First-principles data

H2Li3MnN [P4/nmm, no. 129] by r2SCAN+rVV10 → atomic volume 9.3 Å^3/atom
Br7Nb3Se [P3m1, no. 156] by r2SCAN+rVV10 → mass density 5.37 g cm⁻³, decomposition energy (negative if stable) -55 meV/atom, atomization energy per atom 4.19 eV per atom
HfO4Th [C2/c, no. 15] by HSE06 → computed energy band gap 6.45 eV
CdSe [Fm-3m, no. 225] by PBE → atomic volume 23.5 Å^3/atom; vs experiment: CdSe (P63mc): volume = 28.05 Å³/atom (diffraction)
LaNb3WO12 [Pm] by r2SCAN → mass density 5.48 g cm⁻³, decomposition energy (negative if stable) 34 meV/atom, atomization energy per atom 6.75 eV per atom
F2Mn5Sb4Sr2 [P-4m2, no. 115] by r2SCAN → atomic volume 23.4 Å^3/atom
NbSiC2 [P-4m2] by PBEsol → ρ0λ averaged over transport directions 10.12 10⁻¹⁶ Ω m², in-plane ρλ product 9.018 10⁻¹⁶ Ω m², ρ × λ parallel to the c axis 13.38 10⁻¹⁶ Ω m², νH 0.386, longitudinal acoustic velocity (polycrystalline average) 7.312 km s⁻¹, transverse sound velocity vt of the polycrystalline aggregate 3.156 km s⁻¹
InGaN2 [P3m1], on the lattice of InAlN2 by GW (G0W0@PBE) → computed lowest direct band-gap energy E_dir 1.146 eV; vs experiment: In0.5Ga0.5N (alloy, wurtzite, P63mc): band gap = 1.75 eV (film, 295 K, optical absorption)
vacancy-ordered double perovskite Cs2WCl6 [Fm-3m] by LDA → atomic volume 25.2 Å^3/atom; vs experiment: volume = 29.87 Å³/atom (293 K, diffraction)
ilmenite-type GeMgO3, under 8 GPa pressure by GLLB-SC → hole effective mass (harmonic mean over directions) 2.229 m₀
MnFeSiN3 [Cc] by r2SCAN → maximum altermagnetic splitting ΔE_max 0.24 eV, average altermagnetic spin splitting 0.052 eV, energy of the lowest non-altermagnetic order relative to the lowest altermagnetic order 3.1 meV per magnetic atom
GdIS [P2_1/c, no. 14] by r2SCAN+D3 → magnetization M 0.00 Bohr magnetons per atom
hexagonal close-packed Y by PBEsol → ρ(300 K) 50.9 μΩ·cm; vs experiment: resistivity = 58.5 μΩ cm (295 K, ideal, residual resistivity subtracted)
CaIn7Ir2 [I4/mmm, no. 139] by r2SCAN → mass density 8.95 g cm⁻³, decomposition energy (negative if stable) 33 meV/atom, atomization energy per atom 3.67 eV per atom, density of states at the Fermi level 0.54 per eV per atom
N2NbSr [R-3m, no. 166] by r2SCAN → mass density 6.52 g cm⁻³, decomposition energy (negative if stable) 153 meV/atom, atomization energy per atom 5.60 eV per atom, density of states at the Fermi level 0.44 per eV per atom
Cu3La2AlO6 [C2/m] by PBE+U → atomic volume 15.5 Å^3/atom